Computed values

Compound	Space group	Case	Functional	Result	expt.
perovskite CaTcO3	-	transition: Néel	HSE06 fit to orders, Monte Carlo	Néel temperature TN from a fit to HSE06 energies of magnetic orderings 511 K	Néel temperature = 800 K (roughly, by neutron diffraction)
LaPt2Al3	P6/mmm	-	DFT-r2SCAN	shear modulus G 59 GPa; elastic modulus (E) 154 GPa	-
TiRuIrPt	Pmmm	-	DFT-r2SCAN	formation energy from the elements -0.69 eV per atom	-
CaNbO3	R3c	double counting: following, bands: r2scan, kelvin: 600	r²SCAN+DMFT at 600 K, paramagnetic	charge gap of the paramagnetic DMFT solution 0.0 eV; m*/m_DFT from DMFT 1.33; Sommerfeld parameter γ per f.u. in dynamical mean-field theory (DMFT) 5.9 mJ/(mol K²); largest dynamically screened local magnetic moment along a single axis in the paramagnetic phase (DMFT) 0.24 Bohr magnetons; highest DMFT-calculated instantaneous local moment along the quantization axis 1.48 Bohr magnetons	-
Sr6Pd5O15	C2	F on O's site, site 4c at 0.14 0.85 0.85	DFT-HSE06	donor level (0/+) above Ev 1.12 eV; donor level (0/+) below Ec 1.43 eV; acceptor level (-/0) above Ev 1.53 eV; acceptor level (-/0) below Ec 1.02 eV	-
RaLaCuO2(BO3)	P4bm	-	r²SCAN+U	average copper spin moment with its induced spin polarisation included 0.70 Bohr magnetons	-
Ca3Ni2Cu2As4	P-3m1	-	DFT-r2SCAN	absorption cross section per particle volume (C_abs/V) for a small sphere immersed in water, 400 to 700 nm 16 μm²/μm³; absorption cross section per particle volume (C_abs/V) for a small sphere immersed in water, 700 to 1350 nm 9.3 μm²/μm³	-
Cu3MgV4O14	P1	-	r²SCAN+U	average Bader volume per Cu atom 10.9 Å3; average Bader volume per Mg atom 5.0 Å3; average Bader volume per V atom 7.5 Å3; average Bader volume per O atom 16.1 Å3	-
Rb5LiO2Te	P4/mmm	self-trapped hole polaron	r²SCAN+rVV10	self-trapping energy EST 0.21 eV; energy level above the valence band maximum 0.60 eV; lattice distortion energy 0.39 eV	-
HgAl4As4Se	R3m	-	PET-OMAD-S+D3(BJ) (machine-learned potential)	lowest optical-branch frequency at the BZ center (negative for an imaginary mode) 22.16 cm-1	-
Gd2O2Te	I4/mmm	-	DFT-HSE06	calculated smallest direct band-gap energy Eg,dir 2.33 eV	-
HfCu	P4/nmm	-	DFT-r2SCAN	zz component of the Hf electric-field-gradient tensor in its principal axis system 12.0 ×10²¹ V/m²; EFG asymmetry parameter η at the Hf site 0.00; size of the Hf NMR quadrupolar coupling CQ 980 MHz; highest NQR transition frequency for Hf 210 MHz; zz component of the Cu electric-field-gradient tensor in its principal axis system -0.01 ×10²¹ V/m²	-
K2ThSb2	P-3m1	-	HISS+SOC	calculated direct gap Eg,dir 1.534 eV; hole eff. mass (directional harmonic avg.) 0.322 m0	-
tetragonal scheelite bismuth vanadium tetraoxide	I41/a	(1 0 1) slab	DFT-r2SCAN	surface IP 6.29 eV	-
Y3Au2Ga7	Cmmm	-	DFT-r2SCAN	interband imaginary permittivity ε″ at 0.5 eV 47; interband imaginary permittivity ε″ at 0.75 eV 46; interband imaginary permittivity ε″ at 1 eV 39; interband imaginary permittivity ε″ at 1.25 eV 32; interband imaginary permittivity ε″ at 1.5 eV 29; interband imaginary permittivity ε″ at 2 eV 22	-
NbV3Ru2	Cmmm	-	DFT-r2SCAN	ρλ along the worst axis 16.2 ×10⁻¹⁶ Ω m²	-